Q: What does DFT-r2SCAN give for Th3Ga2 (space group P4/mbm)?
A: The theoretical band gap is 0.00 eV.

Q: What does DFT-PBEsol give for hexagonal CsSc16Te20 (space group P-6m2)?
A: The net magnetic moment is 0.00 μB per atom.

In experiments on WS2 (R3m), the surface electron affinity is 3.62 eV (film, 1 layer, inverse photoemission with UPS).
Q: What does DFT-HSE06 give for the (0001) surface of WS2 (space group P-6m2) (ending in S over W, from the bulk band edges)?
A: The surface electron affinity is 3.78 eV.

Task: estimate the DFT-r2SCAN result for monoclinic KC4O2F2 (space group P2/c).
Answer: energy above hull 255 meV/atom, cohesive energy 5.43 eV/atom and density 2.04 g/cm³

Q: What does MACE-MPA-0 (machine-learned potential) give for HfV2NiSi4 (space group Pm)?
A: The volume is 13.7 Å³ per atom.

Q: What does r²SCAN+U give for Sr2FeTeO6 (space group P-1)?
A: The gap slope with pressure is 8.3 meV/GPa, the theoretical gap slope with log volume is -1.12 eV, the log moment slope with log volume is 0.05 and the hydrostatic bulk modulus is 134 GPa.

Task: estimate the PET-OMat-S (machine-learned potential) result for tetragonal LaPdGe2Sn (space group I4mm).
Answer: shear modulus (Hill average) 25.08 GPa, Young's modulus (Hill average) 67.95 GPa, elastic constant C11 107.2 GPa, elastic constant C12 66.16 GPa, elastic constant C13 57.47 GPa and elastic constant C33 126.3 GPa

Q: What does N12 give for Pu_Sr^{0} in rhombohedral SrPuO4 (space group R-3m) (24-atom cell, μi = μi(pure element)) (remark: doubtful: it includes the strain energy of another functional's geometry)?
A: The formation energy is -3.47 eV.

Task: estimate the DFT-r2SCAN result for cubic ScAg4In (space group F-43m).
Answer: permittivity at 633 nm (ε1) -16 and permittivity at 633 nm (ε2) 23

Task: estimate the DFT-r2SCAN result for BaCa(SeO4)2 (space group R-3).
Answer: mean electron effective mass 0.59 electron masses

Task: estimate the r²SCAN+rVV10 result for tetragonal Ca2LaBi5 (space group I4/mmm).
Answer: formation energy -0.73 eV per atom

Task: estimate the DFT-HSE06 result for tetragonal Hf3Ni2Ga (space group P4/mmm).
Answer: theoretical band gap 0.00 eV

Q: What does DFT-r2SCAN give for tetragonal Sr2ZnGa4Ge3 (space group P-4m2) (remark: metallic, and in good metals electrons carry most of the heat)?
A: The bulk over shear modulus is 2.31, the longitudinal sound speed is 3.99 km/s, the transverse sound speed is 2.09 km/s, the mean sound speed is 2.34 km/s, the Debye temperature is 251 K and the minimum lattice thermal conductivity is 0.59 W/(m K).

Task: estimate the DFT-r2SCAN result for orthorhombic BaCo2Sn8 (space group Cccm) (remark: metallic, and in good metals electrons carry most of the heat).
Answer: bulk over shear modulus 1.98, longitudinal sound speed 3.62 km/s, transverse sound speed 1.99 km/s, mean sound speed 2.21 km/s, Debye temperature 226 K and minimum lattice thermal conductivity 0.50 W/(m K)

Task: estimate the DFT-r2SCAN result for RbZn(HSeO3)2Cl (space group P2/c).
Answer: electrons per atom (filled shells, Se 4p) 2.1, band centre from the valence band top (filled shells, Se 4p) -4.61 eV, electrons per atom (filled shells, Cl 3p) 5.7, band centre from the valence band top (filled shells, Cl 3p) -0.97 eV, electrons per atom (filled shells, O 2p) 4.9 and band centre from the valence band top (filled shells, O 2p) -2.80 eV

Q: What does DFT-PBEsol give for cubic InNiSb (space group F-43m)?
A: The density of states within about 0.4 eV of the Fermi level is 0.413 states/eV per atom.